{"formula": "aluminum metaphosphate", "sg": "#165", "xc": "r2SCAN", "average Al Bader charge [e]": 2.64, "average P Bader charge [e]": 3.92, "average O Bader charge [e]": -1.60}
{"formula": "palladium(II) selenide", "sg": "#84", "measured": "PdSe (P42/mbc): volume = 19.50 Å³/atom (153 K, diffraction)", "xc": "r2SCAN", "V/N [Å³/atom]": 20.1}
{"formula": "HfTa3N6", "sg": "#11", "xc": "r2SCAN", "ΔEf [eV per atom]": -1.38}
{"formula": "BiSb3Te6", "sg": "#166", "measured": "BiSb3Te6 (alloy, R-3m): bulk modulus = 39 GPa (ultrasonic pulse-echo)", "xc": "r2SCAN+rVV10", "bulk modulus [GPa]": 30}